DFT results

hafnium vanadium nitride (Hf3V4N7) (C2/m) by r2SCAN+SOC → calculated bandgap 0.0 eV
manganese cobalt gallium carbide (MnCo2GaC) (P4/mmm) by r²SCAN → calculated bandgap 0.0 eV
2H-VTe2 by r2SCAN+rVV10 (remark: doubtful: the gap is so narrow that the bands may be crossed or inverted) → calculated bandgap 0.0 eV
SbNbO4 (Cmc21) by HSEsol → calculated bandgap 3.2 eV; vs experimental value: SbNbO4 (Pna21): band gap 3.12 eV (powder)
perovskite NiLuO3 (Pnma), +2.25% shear deformation between [010] and [100] by HSE06 → calculated bandgap 0.0 eV
PbZnSe2, sheet by mBEEF → calculated bandgap 0.7 eV
Sr-Sn compound Sr2Sn (Pnma) by G0W0 with spin-orbit coupling → calculated bandgap 0.7 eV
lithium lanthanum niobium oxide (LiLa2NbO6) (P21/c) by HSE06 → calculated bandgap 5.1 eV
Na2ZnGe2S6 (Cc), on the r2SCAN structure by GLLB-SC → calculated bandgap 4.1 eV; vs experimental value: band gap 3.25 eV
IrBr2Cl (C2/m) by HSE06 → calculated bandgap 2.9 eV
Ag-Zn-In compound AgZnIn2 (R-3m), biaxial ε_∥ = -1.2%, (0001) plane by HSE06 → calculated bandgap 0.0 eV
thallium potassium mercury telluride (TlKHgTe) (F-43m) by DSH → calculated bandgap 1.7 eV
C9H9FN2O (P-1) by HSE06 → calculated bandgap 3.9 eV
Ba7HfB6O18 (R-3) by HSE06 → calculated bandgap 6.0 eV
mercury tin sulfide (HgSnS) (Cmcm) by r2SCAN+rVV10 → calculated bandgap 0.0 eV
CaMgNbO4F (C2/c) by HSE06 → calculated bandgap 6.3 eV
tin niobium fluoride (SnNbF7) (P21/m) by r2SCAN+rVV10 → calculated bandgap 3.5 eV
yttrium iron germanide (Y6Fe2Ge) (Immm) by r²SCAN → calculated bandgap 0.0 eV
lanthanum telluride (LaTe3) (Cmcm) by r2SCAN+D4 → calculated bandgap 0.0 eV; vs experimental value: band gap 0 eV (a metal, no gap)
Zn-Sc-Zr compound ZnSc2Zr (P4/mmm) by WC → calculated bandgap 0.0 eV
Sn5GeTe7 (C2/m) by HSE06 → calculated bandgap 0.0 eV
Ga2In2S3Se (R3m), biaxial ε_∥ = +1%, (0001) plane by optB88-vdW → calculated bandgap 0.3 eV
sodium tantalum fluoride (NaTaF6) (P42/mcm), +6.75% shear deformation between [001] and [110] by HSE06 → calculated bandgap 8.5 eV
Mg3TeO6 (R-3) by HSE06 → calculated bandgap 5.1 eV